Simulation summary

When Ti3Ir (Pm-3n) is measured, the Debye temperature is 238 K (calorimetric, specific heat). We ran PBEsol on A15 Ti3Ir (space group Pm-3n) and found that its longitudinal velocity of sound is 4.63 km s⁻¹, its transverse acoustic velocity is 1.16 km s⁻¹ and its Θ$_D$ is 158 K. In the lab, Hf (P63/mmc) shows a longitudinal speed of sound of 3671 m/s, a transverse speed of sound of 2000 m/s (hcp) and a Debye temperature of 252 K (low-temperature value). When hcp Hf (space group P63/mmc) is calculated with r2SCAN+D3, the longitudinal velocity of sound is 3.82 km s⁻¹, the transverse acoustic velocity is 2.17 km s⁻¹ and the Θ$_D$ is 256 K. Experiment gives Cr2HgSe4 (Fd-3m) a Debye temperature of 540 K (spinel, high temperature range). When spinel Cr$_2$HgSe$_4$ is calculated with r2SCAN+rVV10, the longitudinal velocity of sound is 4.11 km s⁻¹, the transverse acoustic velocity is 2.01 km s⁻¹ and the Θ$_D$ is 236 K. When AgBr (Fm-3m) is measured, the longitudinal speed of sound is 3.06 km/s (low temperature, LA phonon velocity near zone centre) and the Debye temperature is 144 K (298 K, calorimetric, room temperature fit). When bromargyrite (AgBr) is calculated with revPBE, the longitudinal velocity of sound is 2.58 km s⁻¹, the transverse acoustic velocity is 1.06 km s⁻¹ and the Θ$_D$ is 120 K. Experiment gives Rh (Fm-3m) a longitudinal speed of sound of 6.194 km/s (298 K), a transverse speed of sound of 3465 m/s (polycrystal, 293 K) and a Debye temperature of 480 K (low-temperature value). We ran PBE+D3 on Rh and found that its longitudinal velocity of sound is 6.37 km s⁻¹, its transverse acoustic velocity is 3.67 km s⁻¹ and its Θ$_D$ is 505 K. Experiment gives La3Se4 (I-43d) a Debye temperature of 195 K (calorimetric). We ran PBE+D3 on Th3P4-type La$_3$Se$_4$ and found that its longitudinal velocity of sound is 4.11 km s⁻¹, its transverse acoustic velocity is 2.17 km s⁻¹ and its Θ$_D$ is 245 K. We ran r2SCAN+rVV10 on amorphous aluminum magnesium boron oxynitride (Mg/(Al+Mg+B) = 0.23, B/(Al+Mg+B) = 0.16, N/(N+O) = 0.47) (remark: a learned potential made the glass) and found that its longitudinal sound velocity v$_l$ is 8.39 km s⁻¹ and its S-wave velocity is 4.64 km s⁻¹. Experiment gives Nd3Ni13B2 (P6/mmm) a Debye temperature of 285.9 K (from data over 0.3-300 K). We ran RPBE on Nd3Ni13B2 (space group P6/mmm) and found that its longitudinal velocity of sound is 5.19 km s⁻¹, its transverse acoustic velocity is 2.81 km s⁻¹ and its Θ$_D$ is 389 K.